Calculated properties

Crystal; Symmetry; Case; Theory; Remark; Result; measured
NaTbTl4Pb2; I4/mmm; -; PBEsol, quasi-harmonic to first order, at constant pressure, with the electrons' part, if any; -; isobaric heat capacity Cp at 300 K (PBEsol) 209.6 J/(mol K); -
Na2MgGeO4; Pc; element: Na; a learned potential, harmonic, on a structure that the potential relaxed and DFT didn't; -; "upper-to-lower edge frequency ratio of the lowest phonon band gap (machine-learning potential, 1 if no gap) 1.27; EZP (ML potential) 68.2 meV atom⁻¹; MLIP vibrational entropy S_vib at 298 K 154.4 J/(mol K); average vibrational frequency of Na from a machine-learning potential 209 cm^-1; 1D u_rms (Na, 298 K, ML potential) 0.112 angstrom"; -
RbNa2ScF6; R3c; -; PBEsol, harmonic; -; "PBEsol first phonon gap edge ratio (upper/lower, 1 if gapless) 1.08; PBEsol zero-point energy 40.3 meV atom⁻¹; vibrational entropy at 298 K (PBEsol) 307 J/(mol K); harmonic Cv(298 K) from PBEsol 222 J/(mol K)"; -
Hg3Tl7; P63mc; -; PBEsol, quasi-harmonic to first order, at constant pressure, with the electrons' part, if any; -; isobaric heat capacity Cp at 300 K (PBEsol) 261 J/(mol K); -
AgInTe2 chalcopyrite; -; -; DFT-PBEsol; -; "constant-pressure heat capacity (Cp) at 300 K 97.56 J/(mol K); S at 298.15 K 189.44 J/(mol K)"; -
layered LiCrO2; R-3m; -; harmonic phonons (r2SCAN+U, with PBE+U's Born charges); -; "phonon entropy at 298 K calculated with r²SCAN+U 56.4 J/(mol K); ratio of upper to lower edge of the lowest phonon band gap (r2SCAN+U, 1 if no gap) 1; largest imaginary phonon frequency (r2SCAN+U, reported as negative, 0 if none) 0 cm^-1; mean phonon wavenumber at the r²SCAN+U level 401 cm^-1; highest r2SCAN+U phonon frequency 698 cm^-1; vibrational zero-point energy at the r2SCAN+U level 74.6 meV atom⁻¹"; -
Ti2Fe; I4/mcm; -; DFT-PBEsol; -; "min. optical phonon freq. at Γ (imag. as negative) 133.6 cm^-1; αV/3 (300 K) 7.357 ppm/K; heat-capacity-weighted average of the mode Grüneisen parameters at 300 K 1.249; constant-pressure heat capacity (Cp) at 300 K 72.48 J/(mol K); S at 298.15 K 91.53 J/(mol K)"; -
Bi2O2S; Pnnm; element: O; r2SCAN+D4, harmonic; -; "upper-to-lower edge frequency ratio of the lowest phonon band gap (r2SCAN, 1 if no gap) 1; r2SCAN zero-point vibrational energy 40.5 meV atom⁻¹; phonon entropy at 298 K calculated with r2SCAN 162.5 J/(mol K); r²SCAN-calculated harmonic lattice heat capacity Cv at 298 K 110.5 J/(mol K); O phonon band center from r2SCAN 375 cm^-1"; -
NbRh; P4/mmm; -; PBEsol, harmonic; -; "PBEsol first phonon gap edge ratio (upper/lower, 1 if gapless) 1; PBEsol zero-point energy 28.7 meV atom⁻¹; vibrational entropy at 298 K (PBEsol) 69.8 J/(mol K)"; -
KBe2(BO3)F2; R32; -; r2SCAN+rVV10, quasi-harmonic to first order, at constant pressure, with the electrons' part, if any; -; r2SCAN-calculated heat capacity Cp at 300 K 143.1 J/(mol K); -
HfPdAu2; Pmmn; element: Au; PBEsol, harmonic, at constant volume; -; harmonic Cv(298 K) from PBEsol 97.2 J/(mol K); -
Bi4Re2O13; P21; -; a learned potential, harmonic, on a structure that the potential relaxed and DFT didn't; -; "upper-to-lower edge frequency ratio of the lowest phonon band gap (machine-learning potential, 1 if no gap) 1.07; EZP (ML potential) 62.2 meV atom⁻¹; MLIP vibrational entropy S_vib at 298 K 517 J/(mol K)"; -
SrAu2Si2; I4/mmm; -; DFT-PBEsol; -; "min. optical phonon freq. at Γ (imag. as negative) 59.32 cm^-1; αV/3 (300 K) 15.34 ppm/K; heat-capacity-weighted average of the mode Grüneisen parameters at 300 K 2.226; constant-pressure heat capacity (Cp) at 300 K 121.70 J/(mol K); S at 298.15 K 191.35 J/(mol K)"; -
ScTiO3; Pnma; -; r2SCAN+U, harmonic, at constant volume; -; vibrational heat capacity Cv at 298 K from r2SCAN+U harmonic phonons 95.5 J/(mol K); -
rutile SnO2; P42/mnm; relaxed from the Pnnm structure; DFT-PBEsol; -; S at 298.15 K 56.10 J/(mol K); standard entropy 49 J/(mol K) (tetragonal, 298.15 K)
PaTaMo2; Fm-3m; -; PBEsol, quasi-harmonic to first order, at constant pressure; -; isobaric heat capacity Cp at 300 K (PBEsol) 100.0 J/(mol K); -
MgZnSSe; P3m1; -; DFT-PBEsol; -; "min. optical phonon freq. at Γ (imag. as negative) 58.79 cm^-1; αV/3 (300 K) 5.973 ppm/K; linear thermal expansion coefficient perpendicular to the c axis at 300 K 8.680 ppm/K; CTE ∥ c at 300 K 0.558 ppm/K; heat-capacity-weighted average of the mode Grüneisen parameters at 300 K 0.633; constant-pressure heat capacity (Cp) at 300 K 91.56 J/(mol K)"; -
TiNbSn; Cmcm; element: Sn; a learned potential, harmonic, at constant volume, on a structure that the potential relaxed and DFT didn't; -; harmonic phonon heat capacity at 298 K calculated with a machine-learned potential 70.2 J/(mol K); -
Ta3Ir3ZnSb2; Imm2; temperature: 300; self-consistent phonons (a learned potential corrected by r2SCAN, on DFT's structure as the potential relaxed it when warm); -; "vibrational entropy at 300 K by SCPH in a potential corrected to r2SCAN 309.6 J/(mol K); minimum T with no imaginary phonon modes (SCPH + r²SCAN-corrected MLIP) 0.0 K; anharmonicity measure σ^A at 300 K without zero-point motion (SCPH, r2SCAN-corrected potential) 0.13"; -
wurtzite BN; -; -; PET-OMAD-S (machine-learned potential); -; "min. optical phonon freq. at Γ (imag. as negative) 446.4 cm^-1; αV/3 (300 K) 1.853 ppm/K; linear thermal expansion coefficient perpendicular to the c axis at 300 K 1.589 ppm/K; CTE ∥ c at 300 K 2.379 ppm/K; heat-capacity-weighted average of the mode Grüneisen parameters at 300 K 0.843; constant-pressure heat capacity (Cp) at 300 K 17.064 J/(mol K)"; linear thermal expansion coefficient 2.7 10⁻⁶/K (wurtzite (w-BN)), linear thermal expansion coefficient 2.3 10⁻⁶/K (wurtzite, in the basal plane, 300 K), linear thermal expansion coefficient 2.7 10⁻⁶/K (wurtzite, along c, 300 K), heat capacity 16.51 J/(mol K) (w-BN (wurtzite), 300 K)
RbKH2; P4/mmm; -; DFT-PBE; doubtful; "αV/3 (300 K) 42.60 ppm/K; heat-capacity-weighted average of the mode Grüneisen parameters at 300 K 1.243; constant-pressure heat capacity (Cp) at 300 K 82.56 J/(mol K); S at 298.15 K 118.24 J/(mol K)"; -
TlSe-type TlInTe2; -; -; DFT-PBEsol; -; S at 298.15 K 215.44 J/(mol K); -
NbC; P63/mmc; -; PET-OMAD-S (machine-learned potential); -; S at 298.15 K 33.54 J/(mol K); NbC (Fm-3m): standard entropy 34.98 J/(mol K) (single crystal, 298 K)
TaNbC2; I41/amd; -; PBEsol, harmonic; -; "PBEsol first phonon gap edge ratio (upper/lower, 1 if gapless) 2.44; PBEsol zero-point energy 71.7 meV atom⁻¹; vibrational entropy at 298 K (PBEsol) 75.6 J/(mol K)"; -
half-Heusler ScPtSb; F-43m; element: Sb; PBEsol, harmonic, at constant volume; -; harmonic Cv(298 K) from PBEsol 70.8 J/(mol K); -
Na3Li4Zn3Cl13; P63; -; a learned potential, harmonic, at constant volume, on a structure that the potential relaxed and DFT didn't; -; harmonic phonon heat capacity at 298 K calculated with a machine-learned potential 527 J/(mol K); -
TaMo2; I4/mmm; -; PET-OMAD-S (machine-learned potential); -; S at 298.15 K 92.43 J/(mol K); -
layered perovskite Sr2MoO4; I4/mmm; j: 0.26, double counting: following, kelvin: 600; PBEsol+DMFT at 600 K with J = 0.26 eV, paramagnetic; -; "DMFT spectral gap in the paramagnetic state 0.0 eV; DMFT mass enhancement 1/Z 1.5; DMFT-calculated electronic heat capacity coefficient per f.u. 10.8 mJ/(mol K²); DMFT long-time local moment along one axis in the paramagnetic state, maximum over sites 0.5 μB; largest unscreened (instantaneous) local moment along one axis within DMFT 1.68 μB"; Sr2MoO4 (I4/mmm): band gap 0 eV (a metal, no gap), Sommerfeld coefficient 11.97 mJ/(mol K²) (below 10 K, by heat-pulse calorimetry, on a polycrystal)
Na2BaAg2Se3; P-4m2; element: Ba; PBEsol, harmonic, at constant volume; -; harmonic Cv(298 K) from PBEsol 192.8 J/(mol K); -
GaB3As4; P-43m; -; DFT-PBEsol; -; "αV/3 (300 K) 4.989 ppm/K; heat-capacity-weighted average of the mode Grüneisen parameters at 300 K 0.841; constant-pressure heat capacity (Cp) at 300 K 155.84 J/(mol K); S at 298.15 K 162.72 J/(mol K)"; -
NaLiSe; F-43m; -; DFT-PBEsol; -; "αV/3 (300 K) 28.12 ppm/K; heat-capacity-weighted average of the mode Grüneisen parameters at 300 K 1.417; constant-pressure heat capacity (Cp) at 300 K 72.24 J/(mol K); S at 298.15 K 97.89 J/(mol K)"; -
Ba2Cu3P4; Ibam; -; PBEsol, quasi-harmonic to first order, at constant pressure, with the electrons' part, if any; -; isobaric heat capacity Cp at 300 K (PBEsol) 215.1 J/(mol K); -